Computed values

LuAlB2O6 (R-3) / WC / volume: 9.5 Å³/atom
Fe3Pt2Ni (C2/m) / EAM (force field) / volume: 12.0 Å³/atom
NiMn3Cr8S16 (R3m) / r2SCAN / volume: 18.1 Å³/atom
BaRh3In2 (P6/mmm) / r2SCAN / volume: 21.0 Å³/atom
BaB2S4 (R-3c) / r2SCAN+rVV10 / volume: 24.0 Å³/atom; vs measured: BaB2S4 (Cc): volume = 20.99 Å³/atom (diffraction)
W5SiB2 (I4/mcm) / r2SCAN / volume: 12.6 Å³/atom
IrP2 (Pbca) / r2SCAN / volume: 15.1 Å³/atom
P2O2Se (I4/mmm) / MACE-MPA-0 (machine-learned potential) / volume: 14.1 Å³/atom
Y2Ir3Si4 (Cmce) / r2SCAN / volume: 16.2 Å³/atom
C4H4TlI3N2 (P-1) / PET-MAD-S 1.6+D3(BJ) (machine-learned potential) / volume: 20.8 Å³/atom
NiBe2 (Cmcm) / r2SCAN / volume: 8.5 Å³/atom
Na2HPS4 (P1) / PBEsol / volume: 22.2 Å³/atom
Sr2CoMoO6 (P-1) / r2SCAN+U / volume: 12.4 Å³/atom
ScHfZn (I4mm) / r2SCAN / volume: 19.9 Å³/atom
Y2Pt7Ga12 (P-6) / r2SCAN / volume: 16.9 Å³/atom
ordered Sn0.25Si0.75 (P3m1) / r2SCAN / volume: 23.5 Å³/atom